tetragonal LaVO4 (space group I41/amd), Si on V's site
functional: r2SCAN with HSE06 band edges
remark: further charges may be stable
trap level E_t − E_v (0/1-): 1.59 eV
trap depth E_c − E_t (0/1-): 2.99 eV

Ni2Cu3Au3 (space group P2/m), on the lattice of Pt2Cu3Au3
functional: vdW-DF-cx
calculated band gap: 0.00 eV

Y5Co2B6 (space group R-3m)
functional: r2SCAN+rVV10
surface energy for the energetically favored orientation and termination: 1.23 J m-2
WF of the most easily formed facet in its most stable termination: 2.93 eV

Sr2Cu2CoO2S2 (space group No. 139)
functional: r2SCAN meta-GGA
atomic volume: 15.7 Å3/atom
experiment: volume 15.68 Å³/atom (diffraction)

SnGe2As3 (space group C2/m), at 300 K
functional: r2SCAN+rVV10
lattice thermal conductivity along the a axis: 4.1 W/(m K)
κ_L,b: 21 W/(m K)
lattice thermal conductivity κ_l in the c direction: 5.6 W/(m K)

Ba3V4O13 (space group No. 15)
functional: r2SCAN meta-GGA
formation enthalpy: -2.96 eV atom⁻¹

Ba3SrSb2O9 (space group No. 2), electron transport
functional: r2SCAN + spin-orbit coupling
maximum PF/τ at 300 K: 2.7 ×10¹⁰ W/(m K² s)
maximum PF/τ at 600 K: 7.5 ×10¹⁰ W/(m K² s)
maximum PF/τ at 900 K: 12 ×10¹⁰ W/(m K² s)

Ca2Rh3As (space group No. 166)
functional: r2SCAN meta-GGA
main component V_zz of the EFG tensor at Ca: -0.42 ×10²¹ V/m²
quadrupole asymmetry parameter for calcium: 0.00
Ca quadrupolar coupling constant C_Q (absolute value): 0.416 MHz
highest ν_NQR(Ca): 0.089 MHz
main component V_zz of the EFG tensor at Rh: -5.30 ×10²¹ V/m²
quadrupole asymmetry parameter for rhodium: 0.39

Pt5AuZn6 (space group No. 65)
functional: r2SCAN meta-GGA
ε_2 at 0.5 eV excluding the intraband (Drude) term: 16
ε_2 at 0.75 eV excluding the intraband (Drude) term: 13
ε_2 at 1 eV excluding the intraband (Drude) term: 14
ε_2 at 1.25 eV excluding the intraband (Drude) term: 16
ε_2 at 1.5 eV excluding the intraband (Drude) term: 14
ε_2 at 2 eV excluding the intraband (Drude) term: 12

rhombohedral YOF (space group No. 166), H hopping between interstitial positions, +1 charge state
functional: r2SCAN meta-GGA
barrier to migration along the (0 0 1) plane: 0.37 eV
activation barrier for 3D migration (upper bound): 1.64 eV

Zr4Pt3NiGe4 (space group No. 160)
functional: DFT (PBEsol)
Debye characteristic temperature from elastic data: 332.5 K

GaN–a-Ti0.9Nb0.1O1.25N0.53 interface
functional: r2SCAN with hybrid band edges
remark: a learned potential made the glass
VBO (GaN relative to Ti0.9Nb0.1O1.25N0.53): -0.071 eV

Ti2Co2Pt2ZnAl (space group No. 115)
functional: r2SCAN meta-GGA
number of 3d electrons per zinc atom in filled states: 10
centroid of the occupied Zn 3d PDOS (E_F = 0): -7.44 eV
number of 3p electrons per aluminum atom in filled states: 2.7
centroid of the occupied Al 3p PDOS (E_F = 0): -3.95 eV

MgLaZnIn (space group No. 216)
functional: MACE-MPA-0 (machine-learned potential)
formation enthalpy: -0.36 eV atom⁻¹

Bi7Pt10O24 (space group No. 1)
functional: DFT (PBEsol)
crystallographic density D_x: 11.85 g/cc
energy relative to competing phases: 46 meV/atom
density of states at the Fermi level: 0.38 per eV per atom

F-43m BeTe(110) on P-4m2 InGaAs2(112) [zincblende (110)]
functional: HSE06 hybrid DFT
remark: not checked against measurements
VBO (BeTe relative to InGaAs2): -0.36 eV
CBO (BeTe relative to InGaAs2): 1.43 eV

Pm2Ni3OsGe4 (space group No. 115), neutral missing Ni atom (V_Ni), Wyckoff position 2g (0, 0.5, 0.62), Ni-rich limit
functional: r2SCAN meta-GGA
formation enthalpy: 1.26 eV

MnPtGa (space group No. 189)
functional: r2SCAN meta-GGA
resistivity–mean free path product along the worst axis: 18.5 ×10⁻¹⁶ Ω m²
spin polarization of the current: 65 %

Ca2MgPoO6 (space group P21/c)
functional: r2SCAN meta-GGA
VB1–VB2 splitting: 0.00 eV

Pd3Pt3B2 (space group No. 63)
functional: r2SCAN meta-GGA
CIELAB lightness L*: 78
a* coordinate in CIELAB color space: 2
b* value: 3
C*: 3

hexagonal Nb3Te4 (11-20) on top of monoclinic MoO2 (10-1)
functional: r2SCAN+rVV10
work of separation per unit area: 0.871 J m-2
d_min (film–substrate): 1.88 Å
work function of Nb3Te4 minus that of MoO2: -0.178 eV

Sm3BiO7 (space group No. 63)
functional: r2SCAN meta-GGA
remark: 4f levels left out
energy above the hull (EAH): 0.0 meV/atom
crystallographic density D_x: 7.94 g/cc
E_form (SOC): -2.888 eV atom⁻¹

ZrBe (space group No. 63)
functional: r2SCAN meta-GGA
remark: metallic, and in good metals electrons carry most of the heat
Pugh ratio (K/G): 1.79
v_l: 6.08 km s⁻¹
transverse sound velocity: 3.44 km s⁻¹
average sound velocity: 3.82 km s⁻¹
Debye temperature (Θ_D): 450 K
minimum phonon thermal conductivity: 1.1 W/(m K)

W10Ge10Si9 (space group No. 12)
functional: r2SCAN meta-GGA
bulk elastic modulus: 195 GPa